Simulation summary

Calculations on ScAg$_{5}$As (space group P4/mmm) ((001) in-plane biaxial strain of +2%) with r²SCAN yield a lattice parameter along the a axis of 4.364 Å, a unit cell dimension c of 7.166 Å, a density of 8.023 g/cm^3, a mean NN distance of 2.780 Å, a minimum first-shell distance around Sc of 2.933 Å and a maximum first-shell Sc–neighbour separation r$_{max}$ of 3.086 Å.
Calculations on GdAgGe (space group P-62m) with r2SCAN+rVV10 yield a lattice parameter along the a axis of 7.149 Å and a unit cell dimension c of 4.224 Å. Measurements on it find a = 7.17, c = 4.241 Å (hexagonal ZrNiAl-type, single crystal, 300 K, powder XRD).
With PBE0, we obtain for Cs$_{2}$Sb (space group Pnma) a lattice parameter along the a axis of 16.490 Å, a lattice constant b of 6.495 Å and a unit cell dimension c of 11.162 Å. In the lab, Cs2Sb (Pnma) shows a = 15.985, b = 6.319, c = 10.995 Å (diffraction, on the paper's own axes).
Calculations on MnRh2Al3 (space group P4/mmm) with r²SCAN yield a lattice parameter along the a axis of 2.926 Å, a unit cell dimension c of 9.371 Å, a density of 7.074 g/cm^3, a mean NN distance of 2.582 Å and an average distance d$_{avg}$ from Mn to the 8 nearest atoms of 2.632 Å.